First-principles data

Calculations on tetragonal Zn5TeSe4 in No. 119 with r2SCAN yield a heat capacity at 50 K and constant volume of 86 J/(mol K), a heat capacity at 100 K and constant volume of 170 J/(mol K), a heat capacity at 200 K and constant volume of 224 J/(mol K), a heat capacity at 298 K and constant volume of 238 J/(mol K), a heat capacity at 600 K and constant volume of 246 J/(mol K) and a heat capacity at 1000 K and constant volume of 248 J/(mol K).
With r2SCAN+U, we obtain for monoclinic RhNiAg2F8 in No. 10 a heat capacity at 50 K and constant volume of 70 J/(mol K), a heat capacity at 100 K and constant volume of 140 J/(mol K), a heat capacity at 200 K and constant volume of 224 J/(mol K), a heat capacity at 298 K and constant volume of 258 J/(mol K), a heat capacity at 600 K and constant volume of 288 J/(mol K) and a heat capacity at 1000 K and constant volume of 295 J/(mol K).
With r2SCAN+rVV10, we obtain for tetragonal Ga2InAg3Se6 in No. 82 a heat capacity at 50 K and constant volume of 127 J/(mol K), a heat capacity at 100 K and constant volume of 215 J/(mol K), a heat capacity at 200 K and constant volume of 271 J/(mol K), a heat capacity at 298 K and constant volume of 286 J/(mol K), a heat capacity at 600 K and constant volume of 296 J/(mol K) and a heat capacity at 1000 K and constant volume of 298 J/(mol K).
Calculations on SrGaAsO in P63mc with r2SCAN yield a heat capacity at 50 K and constant volume of 25.2 J/(mol K), a heat capacity at 100 K and constant volume of 54.0 J/(mol K), a heat capacity at 200 K and constant volume of 79.6 J/(mol K), a heat capacity at 298 K and constant volume of 89.2 J/(mol K), a heat capacity at 600 K and constant volume of 96.8 J/(mol K) and a heat capacity at 1000 K and constant volume of 98.8 J/(mol K).
With r2SCAN, we obtain for Bi2CuIrO8 in Cmmm a heat capacity at 50 K and constant volume of 48 J/(mol K), a heat capacity at 100 K and constant volume of 113 J/(mol K), a heat capacity at 200 K and constant volume of 198 J/(mol K), a heat capacity at 298 K and constant volume of 241 J/(mol K), a heat capacity at 600 K and constant volume of 282 J/(mol K) and a heat capacity at 1000 K and constant volume of 293 J/(mol K).
Calculations on Na5Co2S4Br in I4mm with r2SCAN yield a heat capacity at 50 K and constant volume of 83 J/(mol K), a heat capacity at 100 K and constant volume of 184 J/(mol K), a heat capacity at 200 K and constant volume of 259 J/(mol K), a heat capacity at 298 K and constant volume of 280 J/(mol K), a heat capacity at 600 K and constant volume of 294 J/(mol K) and a heat capacity at 1000 K and constant volume of 298 J/(mol K).
With r2SCAN, we obtain for monoclinic CuSmS2 in No. 14 a heat capacity at 50 K and constant volume of 29.2 J/(mol K), a heat capacity at 100 K and constant volume of 60.0 J/(mol K), a heat capacity at 200 K and constant volume of 85.6 J/(mol K), a heat capacity at 298 K and constant volume of 92.8 J/(mol K), a heat capacity at 600 K and constant volume of 98.0 J/(mol K) and a heat capacity at 1000 K and constant volume of 99.2 J/(mol K).
Calculations on monoclinic SnHgCu2Se2S2 in No. 5 with r2SCAN yield a heat capacity at 50 K and constant volume of 77.6 J/(mol K), a heat capacity at 100 K and constant volume of 133.6 J/(mol K), a heat capacity at 200 K and constant volume of 176.0 J/(mol K), a heat capacity at 298 K and constant volume of 188.0 J/(mol K), a heat capacity at 600 K and constant volume of 196.8 J/(mol K) and a heat capacity at 1000 K and constant volume of 198.4 J/(mol K).
Calculations on tetragonal Mo4ErNa5O16 in No. 88 with r2SCAN yield a heat capacity at 50 K and constant volume of 99 J/(mol K), a heat capacity at 100 K and constant volume of 252 J/(mol K), a heat capacity at 200 K and constant volume of 416 J/(mol K), a heat capacity at 298 K and constant volume of 497 J/(mol K), a heat capacity at 600 K and constant volume of 595 J/(mol K) and a heat capacity at 1000 K and constant volume of 627 J/(mol K).
Calculations on monoclinic PaPtMnO6 in No. 15 with r2SCAN yield a heat capacity at 50 K and constant volume of 27.9 J/(mol K), a heat capacity at 100 K and constant volume of 68.4 J/(mol K), a heat capacity at 200 K and constant volume of 135.9 J/(mol K), a heat capacity at 298 K and constant volume of 172.8 J/(mol K), a heat capacity at 600 K and constant volume of 208.8 J/(mol K) and a heat capacity at 1000 K and constant volume of 218.7 J/(mol K).
Calculations on monoclinic Fe4Mn8Y in No. 8 with r2SCAN yield a heat capacity at 50 K and constant volume of 64 J/(mol K), a heat capacity at 100 K and constant volume of 186 J/(mol K), a heat capacity at 200 K and constant volume of 278 J/(mol K), a heat capacity at 298 K and constant volume of 302 J/(mol K), a heat capacity at 600 K and constant volume of 318 J/(mol K) and a heat capacity at 1000 K and constant volume of 322 J/(mol K).
With r2SCAN, we obtain for trigonal InBaIO6 in No. 149 a heat capacity at 50 K and constant volume of 38.7 J/(mol K), a heat capacity at 100 K and constant volume of 78.3 J/(mol K), a heat capacity at 200 K and constant volume of 135.9 J/(mol K), a heat capacity at 298 K and constant volume of 170.1 J/(mol K), a heat capacity at 600 K and constant volume of 207.9 J/(mol K) and a heat capacity at 1000 K and constant volume of 217.8 J/(mol K).
With r2SCAN+U, we obtain for cubic NiMg31O32 in No. 221 a heat capacity at 50 K and constant volume of 32 J/(mol K), a heat capacity at 100 K and constant volume of 256 J/(mol K), a heat capacity at 200 K and constant volume of 851 J/(mol K), a heat capacity at 298 K and constant volume of 1171 J/(mol K), a heat capacity at 600 K and constant volume of 1472 J/(mol K) and a heat capacity at 1000 K and constant volume of 1549 J/(mol K).
Calculations on LiCo(SO4)F in P-1 with r2SCAN+U yield a heat capacity at 50 K and constant volume of 20.8 J/(mol K), a heat capacity at 100 K and constant volume of 58.4 J/(mol K), a heat capacity at 200 K and constant volume of 108.8 J/(mol K), a heat capacity at 298 K and constant volume of 136.8 J/(mol K), a heat capacity at 600 K and constant volume of 175.2 J/(mol K) and a heat capacity at 1000 K and constant volume of 189.6 J/(mol K).
Calculations on tetragonal ZnCd2MgTe4 in No. 82 with r2SCAN+rVV10 yield a heat capacity at 50 K and constant volume of 92.8 J/(mol K), a heat capacity at 100 K and constant volume of 150.4 J/(mol K), a heat capacity at 200 K and constant volume of 184.0 J/(mol K), a heat capacity at 298 K and constant volume of 192.0 J/(mol K), a heat capacity at 600 K and constant volume of 197.6 J/(mol K) and a heat capacity at 1000 K and constant volume of 199.2 J/(mol K).
With r2SCAN, we obtain for tetragonal CuSrSF in No. 129 a heat capacity at 50 K and constant volume of 29.6 J/(mol K), a heat capacity at 100 K and constant volume of 60.0 J/(mol K), a heat capacity at 200 K and constant volume of 85.2 J/(mol K), a heat capacity at 298 K and constant volume of 92.4 J/(mol K), a heat capacity at 600 K and constant volume of 98.0 J/(mol K) and a heat capacity at 1000 K and constant volume of 99.2 J/(mol K).
Calculations on monoclinic MoNb9O25 in No. 5 with r2SCAN+U yield a heat capacity at 50 K and constant volume of 91 J/(mol K), a heat capacity at 100 K and constant volume of 273 J/(mol K), a heat capacity at 200 K and constant volume of 532 J/(mol K), a heat capacity at 298 K and constant volume of 662 J/(mol K), a heat capacity at 600 K and constant volume of 805 J/(mol K) and a heat capacity at 1000 K and constant volume of 847 J/(mol K).
With r2SCAN, we obtain for Na2Cu2ZrS4 in C2/m a heat capacity at 50 K and constant volume of 62.1 J/(mol K), a heat capacity at 100 K and constant volume of 135.0 J/(mol K), a heat capacity at 200 K and constant volume of 192.6 J/(mol K), a heat capacity at 298 K and constant volume of 208.8 J/(mol K), a heat capacity at 600 K and constant volume of 220.5 J/(mol K) and a heat capacity at 1000 K and constant volume of 223.2 J/(mol K).
With r2SCAN, we obtain for orthorhombic GaTb3O6 in No. 36 a heat capacity at 50 K and constant volume of 35 J/(mol K), a heat capacity at 100 K and constant volume of 87 J/(mol K), a heat capacity at 200 K and constant volume of 161 J/(mol K), a heat capacity at 298 K and constant volume of 198 J/(mol K), a heat capacity at 600 K and constant volume of 234 J/(mol K) and a heat capacity at 1000 K and constant volume of 244 J/(mol K).
Calculations on orthorhombic MgSiN2 in Pna21 with r2SCAN yield a heat capacity at 50 K and constant volume of 2.4 J/(mol K), a heat capacity at 100 K and constant volume of 13.6 J/(mol K), a heat capacity at 200 K and constant volume of 40.4 J/(mol K), a heat capacity at 298 K and constant volume of 60.0 J/(mol K), a heat capacity at 600 K and constant volume of 85.6 J/(mol K) and a heat capacity at 1000 K and constant volume of 94.4 J/(mol K). When it is measured, the heat capacity is 61.72 J/(mol K) (polycrystal, 300 K, adiabatic calorimetry).
Calculations on rhombohedral lanthanum nickel manganese oxide (La2NiMnO6) in No. 148 with r2SCAN+U yield a heat capacity at 50 K and constant volume of 33 J/(mol K), a heat capacity at 100 K and constant volume of 86 J/(mol K), a heat capacity at 200 K and constant volume of 161 J/(mol K), a heat capacity at 298 K and constant volume of 199 J/(mol K), a heat capacity at 600 K and constant volume of 234 J/(mol K) and a heat capacity at 1000 K and constant volume of 244 J/(mol K).
Calculations on cubic dimagnesium iron hexahydride (Mg2FeH6) in No. 225 with r2SCAN yield a heat capacity at 50 K and constant volume of 8.1 J/(mol K), a heat capacity at 100 K and constant volume of 37.8 J/(mol K), a heat capacity at 200 K and constant volume of 77.4 J/(mol K), a heat capacity at 298 K and constant volume of 104.4 J/(mol K), a heat capacity at 600 K and constant volume of 157.5 J/(mol K) and a heat capacity at 1000 K and constant volume of 190.8 J/(mol K).
With r2SCAN, we obtain for AlCr5Se8 in F-43m a heat capacity at 50 K and constant volume of 84 J/(mol K), a heat capacity at 100 K and constant volume of 204 J/(mol K), a heat capacity at 200 K and constant volume of 298 J/(mol K), a heat capacity at 298 K and constant volume of 325 J/(mol K), a heat capacity at 600 K and constant volume of 343 J/(mol K) and a heat capacity at 1000 K and constant volume of 347 J/(mol K).
Calculations on monoclinic RbErSeO3Cl2 in No. 14 with r2SCAN yield a heat capacity at 50 K and constant volume of 65.6 J/(mol K), a heat capacity at 100 K and constant volume of 111.2 J/(mol K), a heat capacity at 200 K and constant volume of 150.4 J/(mol K), a heat capacity at 298 K and constant volume of 168.8 J/(mol K), a heat capacity at 600 K and constant volume of 189.6 J/(mol K) and a heat capacity at 1000 K and constant volume of 195.2 J/(mol K).